Calculated properties

hcp Zr was studied in r2SCAN, where its shear modulus equals 41.1 GPa and its modulus of elasticity equals 108 GPa. Experiment gives Zr (P63/mmc) a shear modulus of 35 GPa (hcp) and a Young's modulus of 96 GPa (hcp). Within r2SCAN+rVV10, Sr5Si2P6 in Pbam is found to have an E_hull of 58 meV atom⁻¹, a cohesive energy of 4.19 eV atom⁻¹ and a calculated density of 3.52 g/cm3. Within r2SCAN+rVV10, Sr2SnSe5 in P21212 is found to have a mean atomic volume of 27.0 A^3/atom. In the lab, it shows a volume of 26.99 Å³/atom (293 K, diffraction). Within r2SCAN, SrZnSi in P63/mmc is found to have a mean atomic volume of 23.9 A^3/atom. Within PBEsol+SOC, TaW2Si2C5 in P3m1 is found to have a calculated band gap Eg of 0.00 eV. the Sr-Pd-Ag compound Sr7Pd2Ag2 in Imm2 was studied in r2SCAN, where its σ_abs/V for a small spherical nanoparticle in water at λ = 400–700 nm equals 42 μm²/μm³ and its σ_abs/V for a small spherical nanoparticle in water at λ = 700–1350 nm equals 6.3 μm²/μm³. Al3InZnAs4Se in P1 was studied in HSE06, where its calculated minimum vertical gap between the valence and conduction bands equals 1.90 eV, its calculated band gap in the presence of spin-orbit coupling equals 1.79 eV, its calculated density equals 4.43 g/cm3 and its decomposition energy (negative if stable) equals 11 meV atom⁻¹. Within r2SCAN, the Sn–vacancy pair moving on the Zn sublattice in zinc blende ZnS (q = 0) is found to have an Em (3D) of 1.34 eV and a highest transition-state energy among solute hops of 1.19 eV. Within r2SCAN, In2HfS3 in P21/m is found to have a calculated density of 5.50 g/cm3 and a cohesive energy of 4.45 eV atom⁻¹. Sc2PtP (scandium platinum phosphide) in Amm2 was studied in r2SCAN (remark: metallic, and in good metals electrons carry most of the heat), where its Pugh ratio (K/G) equals 2.05, its compressional wave velocity equals 5.41 km/s, its sound velocity vT (shear mode) equals 2.94 km/s, its Debye velocity equals 3.28 km/s, its Debye temp. equals 372 K and its glass limit of κ_lat equals 0.91 W m⁻¹ K⁻¹. CrBiO3 (chromium bismuth oxide) in Pm-3m was studied in N12, where its magnetic moment per atom equals 0.00 Bohr magnetons per atom. In experiments on CrBiO3 (C2/c), the saturation moment per atom is 0.01 μB (in a saturating field, approximate weak net moment of antiferromagnet, below 120 K). Within r2SCAN+U, Mn3B7O13I in F-43c is found to have a magnitude of ms(Mn) with SOC of 4.21 μB. Within r2SCAN, Mg14GaSb (magnesium gallium antimonide) in P-6m2 is found to have an electronic density of states at the Fermi level N(EF) of 0.35 per eV per atom. Mn2GaS4 (manganese gallium sulfide) in Fd-3m was studied in r2SCAN, where its σ_abs/V for a small spherical nanoparticle in water at λ = 400–700 nm equals 7.1 μm²/μm³ and its σ_abs/V for a small spherical nanoparticle in water at λ = 700–1350 nm equals 13 μm²/μm³. K2LiUBr6 (potassium lithium uranium bromide) in Fm-3m was studied in r2SCAN+U shifted to the HSE06 gap, where its long-wavelength refractive index equals 1.78, its high-frequency relative permittivity equals 3.16, its refractive index at 589 nm equals 1.84, its optical absorption edge at 1 μm⁻¹ (direct transitions only) equals 2.90 eV, its calculated onset–gap separation (E_onset − E_gap) equals 0.30 eV and its optical absorption edge at 10 μm⁻¹ (direct transitions only) equals 3.00 eV. Sr2Mo2O5 (strontium molybdenum oxide) in I4/mmm was studied in r2SCAN, where its formation enthalpy equals -2.47 eV atom⁻¹. Within r2SCAN and r2SCAN+rVV10, PbICl in Pnma is found to have a frequency of the highest polar LO mode of 205 cm⁻¹. Within r2SCAN, La2Si2As2P3H in P21 (temperature: 300) is found to have a r2SCAN Boltzmann-transport lattice thermal conductivity κl along the best-conducting direction at 300 K of 7.71 W m⁻¹ K⁻¹, a κL (avg., isotopically pure, 300 K, r2SCAN-BTE) of 5.12 W m⁻¹ K⁻¹, a four-phonon scattering rate of heat-carrying phonons normalized to their total rate at 300 K (Boltzmann equation, r2SCAN functional) of 5.8 %, a phonon MFP at 50% of cumulative κL at 300 K from the Boltzmann transport equation with r2SCAN of 41.7 nm, an a-axis lattice thermal conductivity at 300 K (r2SCAN, phonon BTE) of 5.27 W m⁻¹ K⁻¹ and a phonon thermal conductivity along b at 300 K from r²SCAN Boltzmann transport calculations of 7.71 W m⁻¹ K⁻¹. the V-W-Ru compound V3WRu2 in Cmmm was studied in r2SCAN, where its σ_abs/V for a small spherical nanoparticle in water at λ = 400–700 nm equals 7.8 μm²/μm³ and its σ_abs/V for a small spherical nanoparticle in water at λ = 700–1350 nm equals 3.0 μm²/μm³. PdRhIn2 in Fm-3m was studied in SCAN, where its DOS near EF (about ±0.2 eV) equals 0.505 states/eV per atom and its average electron speed at the Fermi level equals 6.932 10⁵ m/s. Ti2O9P2 in P-1 was studied in r2SCAN, where its Pugh ratio (K/G) equals 1.42, its compressional wave velocity equals 4.61 km/s, its sound velocity vT (shear mode) equals 2.78 km/s, its Debye velocity equals 3.07 km/s, its Debye temp. equals 369 K and its glass limit of κ_lat equals 0.92 W m⁻¹ K⁻¹. PbOsCl6 (lead osmium chloride) in C2/c was studied in r2SCAN+rVV10, where its E_hull equals 0.0 meV atom⁻¹, its cohesive energy equals 3.42 eV atom⁻¹, its calculated density equals 5.13 g/cm3 and its formation energy with SOC equals -0.945 eV atom⁻¹. Within r2SCAN, the Mg-Hf-Zr compound MgHf2Zr2 in C2/c is found to have an absorptive part of the interband relative permittivity at 0.5 eV of 86, an absorptive part of the interband relative permittivity at 0.75 eV of 62, an absorptive part of the interband relative permittivity at 1 eV of 43, an absorptive part of the interband relative permittivity at 1.25 eV of 31, an absorptive part of the interband relative permittivity at 1.5 eV of 27 and an absorptive part of the interband relative permittivity at 2 eV of 24. Within r2SCAN+rVV10, ZnIn2SeS3 in P2/m is found to have a hole effective mass along [010] of 0.25 mₑ, an effective mass of holes normal to the (100) plane of 1.7 mₑ and a c-axis hole effective mass of 6.1 mₑ. Within r2SCAN, Si:H glass (21 at.% H, mass density 2.302 g cm⁻³) (remark: a learned potential made the glass) is found to have a total dielectric constant (electronic + ionic) of 14.598. the Ti-V-W compound TiV2W in Fm-3m was studied in r2SCAN, where its formation enthalpy equals -0.02 eV atom⁻¹. Within r2SCAN, a (100) slab of Heusler SnNi2Sc in Fm-3m (half a layer of Ni termination above ScSn) is found to have an azimuthally averaged tensile surface stress of 1.0 N/m. Within r2SCAN, SiO2/HfO2 (amorphous, oxide dipole layer with Nd/Sm = 50/50) (remark: a learned potential made the glass) is found to have a threshold-voltage change (ΔVTH) of -0.562 V, a thickness increase of 2.79 Å and a per-cation energy referenced to the corresponding crystalline oxide of -0.249 eV. Within r2SCAN, a (112) slab of KNaSe3 (potassium sodium selenide) in Cmc21 is found to have a surface energy of 0.25 J m-2. Within r2SCAN+rVV10, BaCaMgSb2 in Cmc21 is found to have a mean onsite force constant of the barium atoms of 52 N/m, a mean onsite force constant of the calcium atoms of 65 N/m, a mean onsite force constant of the magnesium atoms of 72 N/m and a mean onsite force constant of the antimony atoms of 82 N/m. C4H4FN3O in P21/c was studied in r2SCAN+rVV10, where its hole effective mass at 3° from the a axis equals 1.4 mₑ, its effective mass of holes at 3° to the ab-plane normal equals 7.4 mₑ and its hole effective mass along [010] equals 7.9 mₑ. Rb2Np2S5 (rubidium neptunium sulfide) in Cmce was studied in r2SCAN+rVV10, where its degree of transport spin polarisation equals 100 %.